compound  symmetry  system  method  remark  result  expt.
C10H16Cl4N6Pd  P-1  -  r2SCAN+rVV10  -  elastic constant (C24) 3.2 GPa; elastic constant (C25) 0.0 GPa; elastic constant (C26) -1.5 GPa; elastic constant (C34) 6.5 GPa; elastic constant (C35) -1.9 GPa; elastic constant (C36) -0.5 GPa  -
ordered FeIn0.2Al0.8  P4/mmm  -  BLYP  -  net magnetic moment 0.50 μB per atom  -
Pt2LaCaP2  P-3m1  -  r2SCAN  -  resistivity times mean free path along worst axis 645 ×10⁻¹⁶ Ω m²  -
WCo2Ni  I-4m2  -  PBEsol  -  density of states within about 0.2 eV of the Fermi level 1.122 states/eV per atom; mean Fermi velocity 1.851 10⁵ m/s; spin polarisation near the Fermi level -42.89 %; largest spin moment on one atom 0.554 μB  -
As2SeS2  P2_1/c  native S interstitial  r2SCAN+rVV10 with HSE06 band edges  -  transition level above valence band (+2/+1) 0.14 eV; transition level below conduction band (+2/+1) 1.65 eV; transition level above valence band (+1/0) 0.22 eV; transition level below conduction band (+1/0) 1.57 eV  -
amorphous SrO/Lu2O3-doped HfO2 (6.3 mol% SrO and 4.7 mol% Lu2O3)  -  -  r2SCAN+rVV10  a learned potential made the glass  density 9.09 g/cm³  -
ordered Cd0.25Zn0.75O  P3m1  -  r2SCAN  -  bulk over shear modulus 4.27; longitudinal sound speed 5.39 km/s; transverse sound speed 2.28 km/s; mean sound speed 2.57 km/s; Debye temperature 328 K; minimum lattice thermal conductivity 1.0 W/(m K)  -
Ta3Sb2S6  P6_3/mcm  -  r2SCAN  -  unscreened plasma energy of free electrons 2.53 eV; least unscreened plasma energy over polarisations 2.33 eV; lowest plasmon 20.46 eV; sunlight absorbed by an opaque piece 62 %; daylight through a 10 nm film 38 %; width of hyperbolic range 0.00 eV  -
AuRhFe2  I4/mmm  -  PBEsol  -  volume 13.5 Å³ per atom  -
KNb3O12Se2  Pbcm  -  r2SCAN  -  distance to the next valence band 0.00 eV  -
Np2RhLi3Se6  C2/m  -  r2SCAN  -  nearest neighbours (Rh–Se) 2.57 Å; nearest neighbours (Li–Se) 2.62 Å; nearest neighbours (Np–Se) 2.88 Å  -
AlZnAu2  P4mm  -  r2SCAN  -  interband ε2 (3 eV) 16; interband ε2 (5 eV) 4.4  -
BN  Fmm2  -  r2SCAN+rVV10  elastically unstable  elastic constant (C44) -4.0 GPa; elastic constant (C55) 361 GPa; elastic constant (C66) 11.9 GPa  -
MgCa2SbAs  Cmc2_1  -  r2SCAN  signs depend on the cell's orientation  second-harmonic coefficient (d32) -10.6 pm/V; second-harmonic coefficient (d31) 6.89 pm/V; second-harmonic coefficient (d33) 0.58 pm/V  -
ZrScSi4  F-43m  -  PBEsol  without LO-TO splitting  highest zone-center phonon frequency 420 cm⁻¹  -
Si  Ia-3  at 3 GPa  r2SCAN  -  volume 17.8 Å³ per atom  Si (Ia-3) at ambient pressure: volume 18.26 Å³/atom (diffraction)